orthorhombic AuBa2Te3 (Cmcm)
functional: r²SCAN+rVV10
Ba 5p orbital occupancy per atom: 6.0
occupied Ba 5p band centre relative to E$_F$: -13.09 eV
Au 5d orbital occupancy per atom: 9.7
occupied Au 5d band centre relative to E$_F$: -4.04 eV
Te 5s orbital occupancy per atom: 1.9
occupied Te 5s band centre relative to E$_F$: -10.39 eV

Ca2MoN3 (P-1)
functional: r2SCAN meta-GGA
electron effective mass at 26° from the normal to the ac plane: 0.86 m_e
effective electron mass at 13° to the [1$\bar{1}$1] direction: 1.0 m_e
effective electron mass at 20° to the [11$\bar{1}$] direction: 1.4 m_e

CaSO$_4$ (anhydrous calcium sulfate) (P$\bar{6}$, #174), compare: structure
functional: DFT (PBEsol)
volume V from the PBE functional revised for solids (PBEsol): 12.14 Å³ per atom
PBEsol formation energy: -1.839 eV per atom
measured: CaSO4 (Cmcm): volume = 12.72 Å³/atom (diffraction); CaSO4 (anhydrite, Cmcm): formation enthalpy = -342.4 kcal/mol (298 K)

Li$_4$Mn$_3$Sb(PO$_4$)$_4$ (P1, #1)
functional: r²SCAN+U
average QTAIM charge of Li: 0.91 e
average QTAIM charge of Mn: 1.57 e
average QTAIM charge of Sb: 1.45 e
average QTAIM charge of P: 3.86 e
average QTAIM charge of O: -1.58 e

Hg3STe2 (P63mc)
functional: PET-OMAD-S (machine-learned potential)
minimum optical phonon frequency ω$_{min}$ at the Γ point (imaginary modes negative): 11.79 1/cm

(131) TaRe$_4$C$_5$ surface (Amm2, #38)
functional: r2SCAN meta-GGA
surface energy: 3.57 J m⁻²

KPbPuBr6 (P42nm)
functional: r²SCAN+U
magnetic moment on the plutonium atom: 4.82 Bohr magnetons

ordered GaSe$_{0.25}$S$_{0.75}$ (C2/m, #12), 2D sheet, 1 layer thick
functional: HSE06+D3
surface ionization potential (IP): 6.62 eV